Calculated properties

When LiZnAs (fluorite, F-43m) at ambient pressure is measured, a = 5.924 Å. When LiZnAs (zincblende, F-43m) at ambient pressure is measured, the density is 4.58 g/cm³. DFT-PBEsol gives half-Heusler LiZnAs (F-43m, #216) (at 4 GPa) a cell length a of 5.776 angstrom, a density ρ of 5.076 g/cm3, a mean distance to the closest neighbouring atom of 2.501 angstrom, a distance from zinc to the closest atom in its first coordination shell of 2.501 angstrom, a longest Zn bond length in the first coordination shell of 2.501 angstrom and a ΔV/V_0 of -5.607 %.

In the lab, TiB (Pnma) shows a = 6.12, b = 3.06, c = 4.56 Å (diffraction, on the paper's own axes). In the lab, unstrained TiB (Pnma) shows a density of 4.5 g/cm³. DFT (LDA) gives TiB (Pnma) (+1% biaxial strain in the (001) plane) a cell length a of 6.072 angstrom, a b of 3.038 angstrom, a c-axis lattice parameter of 4.474 angstrom, a density ρ of 4.722 g/cm3, a mean distance to the closest neighbouring atom of 2.062 angstrom and a distance from boron to the closest atom in its first coordination shell of 1.800 angstrom.

rev-vdW-DF2 predicts that ordered MoS1.5Se0.5 (P3m1, #156) has a cell length a of 3.200 angstrom and a c-axis lattice parameter of 12.49 angstrom.

DFT-PBE gives MnCoPd2 (Pmmm) (+0.5% uniaxial strain along [001]) a cell length a of 2.769 angstrom, a b of 3.720 angstrom, a c-axis lattice parameter of 5.490 angstrom, a density ρ of 9.593 g/cm3, a mean distance to the closest neighbouring atom of 2.686 angstrom and a distance from manganese to the closest atom in its first coordination shell of 2.711 angstrom.

DFT-PBEsol predicts that YAlN2 (P3m1, #156) (-2% biaxial strain in the (0001) plane) has a cell length a of 3.390 angstrom, a c-axis lattice parameter of 5.551 angstrom, a density ρ of 4.324 g/cm3, a mean distance to the closest neighbouring atom of 1.970 angstrom, a distance from yttrium to the closest atom in its first coordination shell of 2.132 angstrom and a longest Y bond length in the first coordination shell of 2.325 angstrom.

PBE+D3(BJ) gives VSnS4 (P-3m1, #164) (-2% uniaxial strain along [1-100]) a cell length a of 3.426 angstrom, a c-axis lattice parameter of 11.33 angstrom, a density ρ of 4.241 g/cm3, a mean distance to the closest neighbouring atom of 2.451 angstrom, a distance from sulfur to the closest atom in its first coordination shell of 2.386 angstrom and a longest S bond length in the first coordination shell of 2.531 angstrom.

When BaRu2As2 (I4/mmm) is measured, a = 4.152, c = 12.25 Å (ThCr2Si2-type tetragonal, 300 K, powder XRD). DFT-r2SCAN gives ThCr2Si2-type BaRu2As2 (I4/mmm, #139) a cell length a of 4.164 angstrom, a c-axis lattice parameter of 12.40 angstrom, a density ρ of 7.556 g/cm3 and a mean distance to the closest neighbouring atom of 2.632 angstrom.

DFT-r2SCAN predicts that Hf3CN2 (P-3m1, #164) has a cell length a of 3.233 angstrom, a c-axis lattice parameter of 7.894 angstrom, a density ρ of 13.37 g/cm3 and a mean distance to the closest neighbouring atom of 2.262 angstrom.

In the lab, unstrained HfO2 (phase not stated) shows a density of 10.2 g/cm³. DFT-PBEsol gives HfO2 (P42/nmc, #137) (+1% biaxial strain in the (001) plane) a cell length a of 3.588 angstrom, a c-axis lattice parameter of 5.111 angstrom, a density ρ of 10.63 g/cm3, a mean distance to the closest neighbouring atom of 2.067 angstrom, a distance from oxygen to the closest atom in its first coordination shell of 2.067 angstrom and a longest O bond length in the first coordination shell of 2.067 angstrom.

r2SCAN+D3(BJ) gives NbW2MoS5Te3 (Pm, #6) (-2% biaxial strain in the (001) plane) a cell length a of 5.646 angstrom, a b of 3.212 angstrom, a c-axis lattice parameter of 13.48 angstrom, a density ρ of 7.467 g/cm3, a mean distance to the closest neighbouring atom of 2.488 angstrom and a distance from niobium to the closest atom in its first coordination shell of 2.401 angstrom.

In the lab, HfN (Fm-3m) shows a = 4.51 Å (cubic, powder) and a density of 13.936 g/cm³ (NaCl type, powder, 302 K, X-ray diffraction). DFT-PBEsol predicts that rock-salt HfN has a cell length a of 4.490 angstrom, a density ρ of 14.12 g/cm3, a mean distance to the closest neighbouring atom of 2.245 angstrom and a mean interatomic distance between nitrogen and its 6 nearest neighbouring atoms of 2.245 angstrom.

Measurements on Cu (Fm-3m) find a = 3.615 Å (fcc, precise measurement) and a density of 8.92 g/cm³ (cubic, 293 K). DFT-r2SCAN gives Cu a cell length a of 3.580 angstrom, a density ρ of 9.197 g/cm3, a mean distance to the closest neighbouring atom of 2.532 angstrom and a mean interatomic distance between copper and its 12 nearest neighbouring atoms of 2.532 angstrom.